Calculated properties

According to r²SCAN+rVV10, C3H6NO5PZn (P21/c) has a volume per atom of 9.7 Å3/atom. Experimentally, C3H6NO5PZn (P21/c) has a volume of 9.87 Å³/atom (293 K, diffraction).

At the HSE06 hybrid DFT level, Li2ScTlS2Se2 (P1) shows a volume per atom of 25.0 Å3/atom.

At the DFT (PBEsol) level, SrCu2AsF8 (P-1) shows a volume per atom of 13.8 Å3/atom.

According to r2SCAN meta-GGA, Ag2TlInS4 (I-4) has a volume per atom of 25.1 Å3/atom.

At the r²SCAN+rVV10 level, C4H6CuN6Na2O4 (P2/c) shows a volume per atom of 10.6 Å3/atom. Experimentally, it has a volume of 11.10 Å³/atom (150 K, diffraction).

At the SevenNet-l3i5 (machine-learned potential) level, Y3Se2SF3 (R32) shows a volume per atom of 18.0 Å3/atom.

According to BLYP, La4In2O (I4/mmm) has a volume per atom of 31.8 Å3/atom.

According to DFT (PBEsol), Heusler Co2MnGa (Fm-3m) (under biaxial strain of +2.4% in the (001) plane) has a volume per atom of 11.4 Å3/atom.

According to r2SCAN meta-GGA, MgAg2Al (Fm-3m) has a volume per atom of 16.8 Å3/atom.

According to r2SCAN meta-GGA, B3AsO6 (C2/c) has a volume per atom of 10.2 Å3/atom.

According to DFT (PBEsol), Fe2CoPtNi2 (P4mm) (under biaxial strain of -2.4% in the (110) plane) has a volume per atom of 11.4 Å3/atom.

According to GFN1-xTB (tight binding), SnSiGe2 (Pm) has a volume per atom of 25.6 Å3/atom.